crystal, space group, case, functional, remark, result, measured
ScGaAlN3, "P3m1, #156", -, PBE0, -, calculated largest energy gap near the Fermi level 4.491 eV; calculated HOMO-LUMO gap 4.491 eV, -
Y2O2(CN2), "P-3m1, #164", -, r²SCAN+D4, -, mass density 4.29 g/cc; E_hull (compound itself excluded from the hull) -66 meV/atom, -
TiMo, "Pm-3m, #221", -, PBEsol, -, D(E) averaged from about 0.2 eV below to about 0.2 eV above EF 1.676 states/eV per atom; Fermi velocity averaged over the Fermi surface 4.298 10⁵ m/s; orientationally averaged unscreened plasma frequency 8.641 eV; ρ × λ (directional average) 3.654 10⁻¹⁶ Ω m², -
ordered Na1.75Li0.25Se, "P-43m, #215", -, PET-OMat-S (machine-learned potential), -, transverse acoustic velocity vT in polycrystalline form 2.259 km s⁻¹; Debye temperature derived from elastic moduli 253.4 K, -
ordered SnSe0.5Te0.5, -, "sheet, isotropic in-plane strain of +1%", PBE, -, elastic strain energy 2.188 meV/atom; avg. in-plane σ2D (tension > 0) 0.659 N/m, -
RuTi2C2N, "P-3m1, #164", with the lattice vectors of HfTi2C2N, LDA, -, D(E) averaged from about 0.2 eV below to about 0.2 eV above EF 0.781 states/eV per atom, -
Sr2AgAuP2, Pmma, -, HSE06, -, calculated energy gap 0.35 eV, -
Ti2CSn MAX phase, -, -, PBEsol, -, D(E) averaged from about 0.2 eV below to about 0.2 eV above EF 0.452 states/eV per atom, -
ScBa2NbO6, P4/mmm, "+1.6% biaxial strain in the (001) plane, other dimensions held", MACE-MPA-0 (machine-learned potential), -, "elastic strain energy 7.983 meV/atom; average in-plane normal stress (+ tensile, − compressive) 5.258 GPa", -
Ce2Mo2C3, "C2/m, #12", -, r2SCAN, -, mass density 7.94 g/cc; E_hull (compound itself excluded from the hull) -48 meV/atom; cohesive energy per atom 6.37 eV per atom; N(EF) 0.66 per eV per atom, -
Li2CuP, "P63/mmc, #194", -, HSEsol, -, mass density 3.41 g/cc; E_hull (compound itself excluded from the hull) -82 meV/atom, -
CsSrI3, "Cmcm, #63", -, HSE06, -, calculated energy gap 4.77 eV, -
Th5Ge3B, "P63/mcm, #193", -, r2SCAN, -, cell volume per atom 25.4 Å³/atom, -
wurtzite AlN, P63mc, -2.25% biaxial strain in the (0001) plane, PET-MAD-S 1.6+D3(BJ) (machine-learned potential), -, cell volume per atom 10.0 Å³/atom, unstrained AlN (P63mc): volume = 10.43 Å³/atom (diffraction)
Mg3LuSc2, "P-3m1, #164", -, LAK, doubtful: it includes the strain energy of another functional's geometry, E_form -0.06 eV per atom, -
WSSe, "P-3m1, #164", "sheet, number of layers: 4", PBE+D3(BJ), -, cleaving energy 0.62 J m⁻², -
LiFe4AlO8, "C2/m, #12", -, r²SCAN+U, -, maximum magnetic moment on an individual atom 3.94 μ_B; net magnetization 0.00 T; ferromagnetic stabilization energy relative to the lowest competing magnetic order -216.5 meV per magnetic atom, "Li(Fe0.8Al0.2)5O8 (alloy): saturation moment per atom = 0.0886 μB (absolute saturation, 0 K)"
ordered Mg0.4Zn0.6O, "Imm2, #44", -, r2SCAN, -, length of lattice vector a 3.229 Å; lattice parameter b 16.09 Å; c 4.558 Å; mass density 4.556 g/cc; mean NN distance 1.968 Å; shortest Mg nearest-neighbour distance 1.961 Å, -
Rb2MoO4, "P21/c, #14", -, r2SCAN, -, cell volume per atom 20.5 Å³/atom, Rb2MoO4 (C2/m): volume = 20.24 Å³/atom (diffraction)
CaAgBr3, P-3m1, gap: HSE06, the Bethe-Salpeter equation (on r²SCAN's bands), -, "BSE-calculated electron–hole binding energy of the lowest-lying spin-singlet exciton 0.829 eV; splitting between the lowest singlet and the lowest bright exciton 0.000 meV; total oscillator strength per unit volume of the lowest-energy bright exciton 0.34 per nm³; oscillator strength f of the lowest-energy bright exciton, maximized over light polarization 0.5 per nm³; ΔEST 122.5 meV", -
B11 TiAg, -, -, r2SCAN, -, D(E) averaged from about 0.2 eV below to about 0.2 eV above EF 0.383 states/eV per atom; Fermi velocity averaged over the Fermi surface 4.662 10⁵ m/s, -
GaS, -, "sheet, -1.2% biaxial strain in its plane", PBE, -, elastic strain energy 2.945 meV/atom; avg. in-plane σ2D (tension > 0) -1.315 N/m, -
B1 ZnO, -, -, WC, -, calculated minimum vertical band gap 2.290 eV, "ZnO (wurtzite, P63mc): band gap = 3.2 eV"
W6Fe7, R-3m, -, PBE, -, net spin moment 0.17 μ_B/atom, -
BaLa2ZnO5, "I4/mcm, #140", -, TASK, -, calculated TASK lowest direct band gap minus fundamental band gap 0.30 eV, -
Cs2AgAlC6, "Amm2, #38", -, r2SCAN, -, E_hull (compound itself excluded from the hull) 362 meV/atom, -
SrCuSn2Ge, I4mm, -, anisotropic Eliashberg theory in PBEsol, -, Tc (aniso. Eliashberg) 0.0 K, -
Li2BaGe, Pmmn, -, r²SCAN+rVV10, -, cell volume per atom 24.7 Å³/atom, -
YAu2Sn, "Fm-3m, #225", -, LAK, -, E_form -0.61 eV per atom, -
ordered Ta0.5Nb2.5Te2, "P4/mmm, #123", "wavelength: 633, thickness: 10", "r²SCAN+rVV10, for the best-conducting or the mean polarisation", above a zero of ε1 at 1.52 eV that is too damped to count, energy of the lowest-lying plasmon mode for the most conducting or the mean polarization 19.96 eV, -
tetragonal GeO2, -, -1.2% equibiaxial strain in (001), PBEsol, -, Voigt–Reuss–Hill shear modulus 135.3 GPa; E_Hill 344.3 GPa; C11 320.6 GPa; C12 206.8 GPa; C13 182.3 GPa, "unstrained GeO2 (P42/mnm): C11 = 337.2 GPa (single crystal, ultrasonics), C12 = 188.2 GPa (single crystal, ultrasonics); unstrained GeO2 (rutile structure, P42/mnm): C13 = 187.4 GPa (298 K); unstrained GeO2 (tetragonal, P42/mnm): shear modulus = 150 GPa, Young's modulus = 378 GPa"
CsY2CAs, "P4mm, #99", -, PBE, -, lowest optical phonon frequency at Γ (imaginary shown as negative) 40.98 cm-1, -